In4P6S18 (P21/c) | vdW-DF-cx | volume 22.2 Å³/atom; vs lab value: volume 22.39 Å³/atom (diffraction)
MoPr2B2O9 (P-1), niobium incorporated on the molybdenum sublattice (NbMo) | r²SCAN with HSE06 band edges (remark: 4f levels left out) | transition level above valence band (+2/+1) 0.95 eV | transition level below conduction band (+2/+1) 3.79 eV | transition level above valence band (+1/-1) 1.28 eV | transition level below conduction band (+1/-1) 3.46 eV
Sr3Se2S (P-3m1) | r²SCAN+rVV10 | rms displacement at 298 K (Sr, c) 0.095 Å | rms displacement at 298 K (Sr, perpendicular to c) 0.095 Å | rms displacement at 298 K (Se, c) 0.094 Å | rms displacement at 298 K (Se, perpendicular to c) 0.095 Å | rms displacement at 298 K (S, c) 0.096 Å | rms displacement at 298 K (S, perpendicular to c) 0.096 Å
NbW (Cmmm), at 7.5 GPa | r2SCAN | volume 16.3 Å³/atom